{"compound": "rock-salt magnesium monoxide", "system": "(111)-plane biaxial strain: +2%", "method": "DFT-PBEsol", "lowest optical phonon at the zone centre (negative if imaginary) [cm⁻¹]": 360.9}
{"compound": "PdSeCl", "space_group": "P4_2/mmc", "method": "r2SCAN+rVV10", "formation energy [eV/atom]": -0.56}
{"compound": "RbAu (rubidium auride)", "space_group": "Pm-3m", "method": "r2SCAN+rVV10", "density [g/cm³]": 7.17, "energy above competing phases [meV/atom]": 20, "cohesive energy [eV/atom]": 2.56, "experiment": "density = 6.78 g/cm³ (CsCl type)"}
{"compound": "ZrSeTe", "space_group": "P3m1", "system": "two-dimensional crystal, 3-layer stack", "method": "DFT (LDA)", "cleavage energy [J/m2]": 0.27}
{"compound": "La3O4I", "space_group": "P4/mmm", "method": "DFT-r2SCAN", "volume [Å³/atom]": 21.1}
{"compound": "Sb3AlP4", "space_group": "P-4m2", "method": "DFT-PBE", "volume [Å³/atom]": 26.5}
{"compound": "AgSbI4", "space_group": "Imma", "method": "r2SCAN+rVV10", "density [g/cm³]": 5.52, "cohesive energy [eV/atom]": 2.28}
{"compound": "Rh2MoO6", "space_group": "P42/mnm", "method": "DFT-PBE", "density [g/cm³]": 6.70, "energy above competing phases [meV/atom]": 29, "cohesive energy [eV/atom]": 5.29, "states at Fermi level [per eV per atom]": 0.56}
{"compound": "Li2BeZnSb2", "space_group": "P-4m2", "method": "DFT-HSE06", "theoretical least direct gap [eV]": 1.48, "theoretical band gap with spin-orbit coupling [eV]": 0.90}
{"compound": "NiPdH2", "space_group": "R-3m", "method": "DFT-r2SCAN", "formation energy [eV/atom]": 0.00}
{"compound": "L12 scandium trialuminide", "space_group": "Pm-3m", "system": "pressure: 5 GPa", "method": "DFT-PBEsol", "lowest optical phonon at the zone centre (negative if imaginary) [cm⁻¹]": 261.4, "electron-phonon coupling constant λ": 0.172, "electrons' mean free path at 300 K [nm]": 25.98}
{"compound": "SiI2 (silicon diiodide)", "space_group": "P-3m1", "method": "r2SCAN+D4", "electron effective mass [m_e]": 0.35}
{"compound": "KNaC6Cl", "space_group": "R3m", "method": "r2SCAN+rVV10, for the best-conducting or the mean polarisation", "energy of the lowest plasmon for the best-conducting or the mean polarisation [eV]": 2.66}
{"compound": "Ca3PdGa5", "space_group": "P-62m", "method": "DFT-r2SCAN", "width of the hyperbolic range of photon energy [eV]": 0.00, "chroma C*": 7, "lightness L*": 80, "redness a*": 4, "yellowness b*": 5, "least plasma energy over polarisations [eV]": 3.96}
{"compound": "CsTiCl3 (cesium trichlorotitanate(III))", "space_group": "P-6m2", "method": "DFT-PBE", "largest atomic moment [μB]": 0.70, "magnetisation [T]": 0.00, "lead of parallel spins over the best other order [meV per magnetic atom]": -3}
{"compound": "NaLaTi2O6 (sodium lanthanum titanate)", "space_group": "I-42m", "system": "(1 0 0) facet, film 10.9 angstroms in thickness", "method": "PBEsol+U", "theoretical smallest direct gap [eV]": 2.814}
{"compound": "MgZn2S2Se", "space_group": "I-4m2", "method": "DFT (LDA)", "volume [Å³/atom]": 20.6}
{"compound": "hexagonal boron nitride", "method": "DFT-HSE06", "theoretical band gap [eV]": 4.83, "experiment": "band gap = 5.97 eV (hexagonal, single crystal)"}
{"compound": "LiGaSn", "space_group": "P63mc", "method": "DFT-PBE", "density [g/cm³]": 4.97, "energy above competing phases [meV/atom]": -13, "cohesive energy [eV/atom]": 2.72, "states at Fermi level [per eV per atom]": 0.136}
{"compound": "(SBrF2)(BF4)", "space_group": "P2_1/m", "method": "r2SCAN+D4", "density [g/cm³]": 2.84, "energy above competing phases [meV/atom]": 39}
{"compound": "SeS2 (selenium disulphide)", "space_group": "P-3m1", "system": "start: r²SCAN", "method": "G₀W₀@r2SCAN", "least direct gap by G0W0 from r2SCAN [eV]": 1.08, "excess of the least direct gap over the band gap by G0W0 from r2SCAN [eV]": 0.25}
{"compound": "Ce2Ni2Zn", "space_group": "Immm", "method": "DFT-r2SCAN", "theoretical band gap [eV]": 0.00}
{"compound": "LaAl3", "space_group": "P63/mmc", "method": "DFT-PBEsol", "remark": "doubtful", "density of states within about 0.2 eV of the Fermi level [states/eV per atom]": 0.537}
{"compound": "CaHgBiF", "space_group": "P4/nmm", "method": "DFT-PBEsol", "density of states within about 0.2 eV of the Fermi level [states/eV per atom]": 0.192}
{"compound": "AlBN2", "space_group": "I-42d", "method": "DFT-r2SCAN", "density [g/cm³]": 3.43, "energy above competing phases [meV/atom]": 275, "cohesive energy [eV/atom]": 6.07}
{"compound": "ZnGa2Se4 (zinc selenogallate)", "space_group": "P-42c", "method": "the Wannier-Mott model (on r2SCAN's masses and permittivity)", "radius of the exciton by the Wannier-Mott model [Å]": 30.6, "binding energy of the exciton by the Wannier-Mott model [eV]": 0.035}
{"compound": "galena (lead monosulfide)", "space_group": "Fm-3m", "system": "(001)-plane biaxial strain: +2.4%", "method": "DFT-PBE", "volume [Å³/atom]": 28.2, "experiment": "unstrained PbS (Fm-3m): volume = 25.98 Å³/atom (200 K, diffraction)"}
{"compound": "HoBi4Sb12", "space_group": "R-3m", "method": "DFT-r2SCAN", "density [g/cm³]": 7.47, "energy above competing phases [meV/atom]": 120, "states at Fermi level [per eV per atom]": 0.48}
{"compound": "Li3HS", "space_group": "Pm-3m", "method": "DFT-r2SCAN", "quadrupole resonance frequency of ⁷Li [MHz]": 0.030, "quadrupole coupling of ⁷Li [MHz]": 0.060}
{"compound": "BiMnO(AsO4)", "space_group": "C2/c", "method": "r2SCAN+U", "density [g/cm³]": 6.42, "energy above competing phases [meV/atom]": 53}
{"compound": "NaAsCO", "space_group": "R3m", "method": "DFT-PBEsol", "hole mass (harmonic mean over directions) [m_e]": 1.439}
{"compound": "LaPtGe2", "space_group": "Cmcm", "method": "DFT-r2SCAN", "magnetic moment [μB/atom]": 0.00}